First-principles data

## Sr$_2$Zn$_2$Al (Immm)
r²SCAN results
volume: 26 Å³ per atom

## cubic Mg$_2$Ge, uniaxial strain ∥ [001]: +2%
PBEsol+D3(BJ) results
volume: 21 Å³ per atom

## Bi$_2$In$_2$S$_5$O (P1), under biaxial strain of -2.25% in the (010) plane
CHGNet 0.3.0 (machine-learned potential) results
volume: 24 Å³ per atom

## WRu$_8$ (I4/mmm)
LDA results
volume: 13 Å³ per atom

## Hf$_2$IrPdSi$_2$ (P2$_1$/m)
PET-OMat-S (machine-learned potential) results
volume: 16 Å³ per atom

## YSc$_8$ (I4/mmm)
r²SCAN results
volume: 26 Å³ per atom

## Sc$_3$S$_4$ (C2/m)
r²SCAN results
volume: 20 Å³ per atom

## Mo3Rh (Pm-3n)
MACE-MPA-0 (machine-learned potential) results
volume: 15 Å³ per atom

## Pr$_2$C$_2$Te (C2/c)
r²SCAN results
volume: 23 Å³ per atom

## Ca2LaNbO6 (I4/m)
r²SCAN results
volume: 14 Å³ per atom

## Ag5AuIn2 (Pbam)
r²SCAN results
volume: 18 Å³ per atom

## MgAgAs-type TiPtGe, external pressure of 5 GPa
GGA-PBEsol results
volume: 17 Å³ per atom

## Ca$_3$CuSn$_3$ (C2/m)
r²SCAN results
volume: 27 Å³ per atom

## C$_4$H$_{14}$N$_2$O$_{11}$S$_2$U (C2/c)
r2SCAN+rVV10 results
volume: 9 Å³ per atom
observed: volume = 9.39 Å³/atom (150 K, diffraction)

## TlAgSnBr$_6$ (P$\bar{3}$1c)
r2SCAN+rVV10 results
volume: 33 Å³ per atom

## BaInSnH (P3m1)
HSE results
volume: 27 Å³ per atom

## SrMgIn$_2$ (Pnma)
r²SCAN results
volume: 28 Å³ per atom

## NaCu$_2$LaSb$_2$ (P$\bar{3}$m1)
GGA-PBEsol results
volume: 23 Å³ per atom

## CuNb$_2$O$_6$ (P222)
r2SCAN+U results
volume: 12 Å³ per atom
observed: CuNb2O6 (Pbcn): volume = 11.26 Å³/atom (diffraction)

## C$_2$As$_2$F$_{12}$N$_2$Te$_4$ (P2$_1$/c), external pressure of 1 GPa
PET-MAD-S 1.6+D3(BJ) (machine-learned potential) results
volume: 17 Å³ per atom

## HfPt$_3$S$_8$ (P$\bar{3}$m1), under biaxial strain of -1.5% in the (0001) plane
r2SCAN+D3(BJ) results
volume: 19 Å³ per atom

## Ba$_3$SrTa$_4$Ir$_4$ (I4mm)
r²SCAN results
volume: 27 Å³ per atom

## ZnSiAs2 (Pna21)
HSE results
volume: 22 Å³ per atom

## SiC (P4$_2$/mnm)
GGA-PBEsol results
volume: 11 Å³ per atom
observed: SiC (51-layer polytype, R3m): volume = 10.34 Å³/atom (diffraction)

## HfTiFe$_2$Co$_2$Al$_2$ (P$\bar{4}$m2)
r²SCAN results
volume: 13 Å³ per atom

## BaIn$_2$Sn$_4$ (Cmmm)
r²SCAN results
volume: 31 Å³ per atom

## C9H9NNaO7PS (P-1)
r2SCAN+rVV10 results
volume: 10 Å³ per atom

## CdPbSSe (R3m)
LDA results
volume: 23 Å³ per atom

## HgO$_2$ (C2/m)
r2SCAN+rVV10 results
volume: 14 Å³ per atom
observed: HgO2 (Pbca): volume = 14.62 Å³/atom (diffraction)

## Ag$_2$HgSiSeS$_3$ (Pmn2$_1$)
HSE results
volume: 23 Å³ per atom

## LiV$_2$O$_4$ (Fd$\bar{3}$m)
r²SCAN results
volume: 10 Å³ per atom
observed: volume = 10.00 Å³/atom (295 K, diffraction)

## C$_6$H$_{14}$P$_4$O$_4$Te$_2$ (P$\bar{1}$), under biaxial strain of +2.4% in the (001) plane
rVV10 results
volume: 14 Å³ per atom